Calculated properties

Q: What does DFT-r2SCAN give for orthorhombic Sc₆Ni₅Ir [Cmmm]?
A: The reflectivity at 450 nm is 36 %, the reflectivity at 550 nm is 32 %, the reflectivity at 633 nm is 42 % and the reflectivity at 650 nm is 45 %.

Q: What does r²SCAN+D4 give for Ca3InO [Pm-3m]?
A: The electronic DOS in a window of about ±0.4 eV centered on the Fermi energy is 0.507 states/eV per atom.

Q: What does evGW@r²SCAN give for InAl3P3Sb [P3m1]?
A: The theoretical energy gap is 1.50 eV.

Task: estimate the HSE06 + spin-orbit coupling result for negative charge carriers (e⁻) in rhombohedral ordered ZnTe₀.₂Se₀.₈ [R3m].
Answer: thermopower at 600 K for a doping level of 1e+18 cm⁻³ -329 uV/K, thermopower at 600 K for a doping level of 1e+19 cm⁻³ -150 uV/K and thermopower at 600 K for a doping level of 1e+20 cm⁻³ -45 uV/K

Q: What does DFT-r2SCAN give for monoclinic Sr₂PuHfO₆ [C2/m]?
A: The magnetisation μ_0M is 0.32 T.

Task: estimate the DFT-r2SCAN result for tetragonal La₂ZrAu₃Al₄ [P4̄m2].
Answer: lanthanum electric field gradient (V_zz) -7.94 ×10²¹ V/m², η of the EFG at La 0.99, size of the La NMR quadrupolar coupling C_Q 39.5 MHz, maximum lanthanum nuclear quadrupole resonance (NQR) frequency 7.58 MHz, zirconium electric field gradient (V_zz) -1.54 ×10²¹ V/m² and η of the EFG at Zr 0.00

Q: What does DFT-r2SCAN give for the lithium–aluminum complex (Li_Ga–Al_Ga) in monoclinic Ga₂O₃?
A: The E_b (Al_Ga⁰ + Li_Ga⁺ -> (Al_Ga–Li_Ga)⁺, positive = bound) is 0.06 eV, the E_b (Al_Ga⁰ + Li_Ga⁰ -> (Al_Ga–Li_Ga)⁰, positive = bound) is 0.03 eV, the E_b (Al_Ga⁰ + Li_Ga⁻ -> (Al_Ga–Li_Ga)⁻, positive = bound) is 0.02 eV and the E_b (Al_Ga⁰ + Li_Ga²⁻ -> (Al_Ga–Li_Ga)²⁻, positive = bound) is 0.03 eV.

Task: estimate the r²SCAN+rVV10 result for Fd-3m PrMg2(100) on I-4 InPS4(100).
Answer: shortest nearest-neighbor distance across the interface 2.46 Å and interfacial dipole -1.52 eV

Q: What does r²SCAN+rVV10 give for Nb₃Te(110) [Pm3̄n] on top of InAs(110) [F4̄3m] (remark: this method failed a lab check: work of separation)?
A: The ideal work of separation (W_sep) is 3.07 J/m^2.

Task: estimate the r²SCAN+rVV10 shifted to the HSE06 gap result for monoclinic C₁₄H₁₀CoN₈O₂ [C2/m].
Answer: principal refractive index at 589 nm (17° from a) 1.70, b-axis refractive index at 589 nm 1.74 and n at 589 nm along the indicatrix axis 36° from the crystallographic c axis 1.79

Q: What does r²SCAN+D3(BJ) give for trigonal ordered Ga₀.₅Al₀.₅Te₀.₅S₀.₅ [P3m1] ((0001) biaxial strain, ε_∥ = -2.4%, ε_⊥ = 0)?
A: The E_strain is 12.53 meV/atom and the ⟨σ_∥⟩ (tension positive) is -3.312 GPa.

Q: What does DFT-r2SCAN give for CeDy2TmN4 [P2/m]?
A: The net magnetization M excluding the 4f moments of dysprosium and thulium is 0.50 μB per formula unit, the magnetisation with the Dy and Tm 4f moments removed is 0.049 T and the P(E_F) (%) without the 4f moments of Dy and Tm is 70.

Task: estimate the rVV10 result for triclinic C₅H₆N₂O₄ [P1̄] (at 6 gigapascals).
Answer: theoretical energy gap 2.97 eV

Q: What does a hydrogen-like model (on r²SCAN+rVV10's band mass) give for a cadmium vacancy (V_Cd) in rhombohedral ordered Hg₀.₅Cd₀.₅Te₀.₅S₀.₅ [R3m] (remark: a hydrogen-like estimate)?
A: The HSE06 defect acceptor level above the VBM is 0.05 eV.

Q: What does r²SCAN+U give for RbVO(PO4) [P212121] (at 300 K)?
A: The force from third-order IFCs as % of that from second-order IFCs at classical thermal displacements is 14.

Task: estimate the PET-OMat-S (machine-learned potential) result for cubic MgRuIrGa [F4̄3m].
Answer: lowest q = 0 optical phonon frequency ν_opt (minus sign if imaginary) 112.7 cm^-1

Task: estimate the PET-OMat-S (machine-learned potential) result for 3R-AgAlO₂ (at 3 gigapascals).
Answer: volume per atom 11.1 Å³/atom
Experiment gives AgAlO2 (P63/mmc) at ambient pressure a volume of 11.09 Å³/atom (diffraction).

Task: estimate the r²SCAN+rVV10 result for amorphous H₄₀N₁₀Si₅₀ (1.798 g/cm3) (remark: a learned potential made the glass; the alloy has partly unmixed; this method failed its lab check; its conductivities tend to be low).
Answer: harmonic (Allen-Feldman) thermal conductivity at 600 K 0.457 W m-1 K-1

Q: What does r²SCAN+U+rVV10 give for V6O5F19 [P1]?
A: The density is 3.48 g/cm3.

Q: What does HSE06 + spin-orbit coupling give for tetragonal RuAl₂ [I4/mmm]?
A: The S_undoped(300 K) is 484 uV/K, the S_undoped(600 K) is 256 uV/K and the S_undoped(900 K) is 188 uV/K.

Q: What does DFT-PBEsol give for orthorhombic Zn₃Ag [Cmmm] (in the Cd₃Ag lattice)?
A: The lowest q = 0 optical phonon frequency ν_opt (minus sign if imaginary) is 25.73 cm^-1.

Task: estimate the DFT-HSE06 result for monoclinic C₁₄H₁₀MnN₆Ni [C2/m].
Answer: theoretical energy gap 3.49 eV

Q: What does DFT-r2SCAN give for monoclinic Nb₂Cr₂Mn₂Ga₃C₃ [C2/c]?
A: The formation energy from the elements is -0.28 eV atom⁻¹.

Q: What does r²SCAN+U give for tetragonal TaVO₄ [I4₁md]?
A: The theoretical Kane energy at the minimum direct band gap is 0.26 eV, the theoretical blueshift of the optical absorption onset from the electronic band gap is 0.11 eV, the refractive-index anisotropy at 589 nm is 0.265 and the n(589 nm) is 2.26.

Q: What does DFT-PBEsol give for Pt substituting for Au in Zr2AuAg [I4/mmm] (1 in 8)?
A: The energy of substitution is -0.68 eV.

Task: estimate the r²SCAN+U result for monoclinic K₂CoF₄ [C2/m].
Answer: formation energy from the elements -2.77 eV atom⁻¹

Task: estimate the r²SCAN+rVV10 result for rhombohedral HgSi₈S [R3m].
Answer: elastic shear modulus 54 GPa and Young's modulus of elasticity 136 GPa

Q: What does r²SCAN+rVV10 give for rhombohedral LaCo [R3̄m]?
A: The lanthanum electric field gradient (V_zz) is 2.12 ×10²¹ V/m², the η of the EFG at La is 0.00, the size of the La NMR quadrupolar coupling C_Q is 10.5 MHz, the maximum lanthanum nuclear quadrupole resonance (NQR) frequency is 2.26 MHz, the cobalt electric field gradient (V_zz) is 4.52 ×10²¹ V/m² and the η of the EFG at Co is 0.00.

Task: estimate the DFT-r2SCAN result for hexagonal Sc₇Rh₃ [P6₃mc].
Answer: magnetization M 0.03 μB/atom

Task: estimate the SevenNet-0 (machine-learned potential) result for tetragonal BeAg₂I₄ [I4̄2m] (remark: without LO-TO splitting).
Answer: highest optical phonon frequency at Γ 445 cm^-1

Q: What does derived from the RPA on the spins' coupling (on r²SCAN+U's orbitals) give for K3Mn2F7 [I4/mmm]?
A: The energy gain of the best antiparallel spin arrangement over parallel alignment in the random phase approximation is 23 meV per magnetic atom.

Q: What does DFT-HSE06 give for Mg on Al's site next to Si on Al's site in wurtzite AlN [P63mc] (remark: shallow levels aren't counted)?
A: The most positive stable net charge is 1 e and the most negative thermodynamically stable charge state is 0 e.